Calculated properties

[r2SCAN] Rh2PtGa3 (space group No. 164): states at Fermi level with spin-orbit coupling = 0.68 per eV per atom
[r2SCAN] Mg3ZrRh4 (space group No. 166): energy of formation = -0.70 eV/atom
[r2SCAN] Pd5Pt2Cu (space group No. 71): permittivity at 633 nm (ε1) = -19, permittivity at 633 nm (ε2) = 18
[r2SCAN] chalcopyrite MgSiN2 (space group I-42d): bulk modulus = 188 GPa; vs lab value: MgSiN2 (Pna21): bulk modulus 184 GPa (powder)
[r2SCAN] Ca2In4Sn3 (space group No. 12): mean Bader charge (Ca) = 1.33 e, mean Bader charge (In) = -0.21 e, mean Bader charge (Sn) = -0.61 e
[r2SCAN] ZnIn2 (space group No. 140): colour CIELAB (L*) = 96, colour CIELAB (a*) = 0.00, colour CIELAB (b*) = 0.00, colour CIELAB (C*) = 0.00
[r2SCAN] Ti2CoNiPt2Al2 (space group No. 115): electrons per atom (filled shells, Ti 3d) = 2.9, band centre from the Fermi level (filled shells, Ti 3d) = -2.83 eV, electrons per atom (filled shells, Co 3d) = 7.8, band centre from the Fermi level (filled shells, Co 3d) = -2.59 eV, electrons per atom (filled shells, Ni 3d) = 8.9, band centre from the Fermi level (filled shells, Ni 3d) = -1.99 eV
[r2SCAN] Ca2Rh4Ga3Sn (space group No. 115): mean Bader charge (Ca) = 1.45 e, mean Bader charge (Rh) = -1.00 e, mean Bader charge (Ga) = 0.25 e, mean Bader charge (Sn) = 0.39 e
[r2SCAN] Zn6S5Te (space group No. 8), under uniaxial strain of +2% in the [010] direction: theoretical smallest direct gap = 1.472 eV
[r²SCAN+U] BaCo2(PO4)2 (space group No. 148), (01-12) surface plane, top layer O, then Co: surface energy = 0.70 J/m2
[r2SCAN] Rb2Hg2IrO6 (space group P-1): mean Bader charge (Rb) = 0.87 e, mean Bader charge (Hg) = 0.94 e, mean Bader charge (Ir) = 2.21 e, mean Bader charge (O) = -0.97 e
[r2SCAN] LaMnNiSi2 (space group I-4m2): field gradient Vzz (Si) = 3.07 ×10²¹ V/m², field gradient's asymmetry (Si) = 0.85
[r²SCAN+rVV10] rhombohedral germanium monotelluride: lattice constant a = 4.172 Å, lattice constant c = 10.810 Å; vs lab value: a = 4.162, c = 10.672 Å (polycrystal, 295 K, XRD)
[r2SCAN] TiCoRhCu (space group No. 47): electrons per atom (filled shells, Ti 3d) = 2.9, band centre from the Fermi level (filled shells, Ti 3d) = -2.78 eV, electrons per atom (filled shells, Co 3d) = 7.8, band centre from the Fermi level (filled shells, Co 3d) = -2.26 eV, electrons per atom (filled shells, Rh 4d) = 8.4, band centre from the Fermi level (filled shells, Rh 4d) = -3.29 eV
[HSE06] RbSr2TaO5 (space group No. 71): energy of formation = -2.80 eV/atom
[r2SCAN] In2AlN2 (space group No. 36): volume = 15.5 Å³/atom
[PBEsol] Mg3AuN (space group No. 221): energy of formation = -0.61 eV/atom
[HSE06+SOC] Tl2TiO3 (space group Pnma), electrons: Seebeck coefficient at 300 K (doping 1e+18 per cm³) = -389 μV/K, Seebeck coefficient at 300 K (doping 1e+19 per cm³) = -200 μV/K, Seebeck coefficient at 300 K (doping 1e+20 per cm³) = -70 μV/K, Seebeck coefficient at 300 K (doping 1e+21 per cm³) = -32 μV/K
[r²SCAN+rVV10] C15H10ClFO3S (space group No. 2): energy of formation = -0.23 eV/atom
[r2SCAN] CaLaPd4Si4 (space group P4/mmm): colour CIELAB (L*) = 77, colour CIELAB (a*) = 5, colour CIELAB (b*) = 16, colour CIELAB (C*) = 17
[HSE06+SOC] ZrCuSiAs-type LaZnAsO (space group No. 129), electron carriers: Seebeck coefficient at 300 K (doping 1e+18 per cm³) = -343 μV/K, Seebeck coefficient at 300 K (doping 1e+19 per cm³) = -159 μV/K, Seebeck coefficient at 300 K (doping 1e+20 per cm³) = -50 μV/K
[BEEF-vdW] Hf3SiO (space group No. 63), strained +2.25% in shear between [100] and [010]: density of states within about 0.2 eV of the Fermi level = 0.292 states/eV per atom
[r²SCAN+U] O3-lithium chromite: volume = 8.7 Å³/atom; vs lab value: volume 8.76 Å³/atom (diffraction)
[HSE06+SOC] Ge8Se7S (space group No. 2): undoped conductivity over relaxation time (900 K) = 0.0028 ×10¹⁸ per Ω m s
[HSE06] BaEr2S4 (space group No. 62) (remark: 4f levels left out): theoretical least direct gap = 2.63 eV
[r2SCAN] Ca9Sn3N2 (space group P-3m1), at 600 K (remark: metallic, and in good metals electrons carry most of the heat; the lattice part leaves out scattering by electrons, so may be too high): lattice thermal conductivity (a) = 1.6 W/(m K), lattice thermal conductivity (b) = 1.6 W/(m K), lattice thermal conductivity (c) = 1.5 W/(m K)
[PBEsol] CrIr7 (space group Fm-3m), -1.5% biaxial strain in the (111) plane (remark: doubtful): magnetocrystalline anisotropy (positive for an easy axis) = 0.011 meV/atom
[PET-OMat-S (machine-learned potential)] Li3CeBi2 (space group No. 164): energy of formation = -0.64 eV/atom
[r²SCAN+rVV10] Ba2InBiO (space group P21/m): field gradient Vzz (In) = -11.0 ×10²¹ V/m², field gradient's asymmetry (In) = 0.35, quadrupole coupling size (In) = 205 MHz, highest NQR line (In) = 33.9 MHz, field gradient Vzz (Bi) = -37.6 ×10²¹ V/m², field gradient's asymmetry (Bi) = 0.03
[r2SCAN] La3AgSn3 (space group No. 12): states at the Fermi level = 0.46 per eV per atom
[r2SCAN] double perovskite NaGdMgWO6, calculated at 300 K: frequency below which heat is carried in 100 nm grains (50%) = 61 cm-1, frequency below which heat is carried in 100 nm grains (90%) = 182 cm-1
[r2SCAN] ZrTi2O6 (space group No. 8): shear modulus = 66.0 GPa, Young's modulus = 176 GPa, Poisson ratio = 0.33, density = 4.52 g/cm³, hydrostatic bulk modulus = 175 GPa, universal anisotropy index = 0.87; vs lab value: ZrTi2O6 (srilankite, Pbcn): density 4.77 g/cm³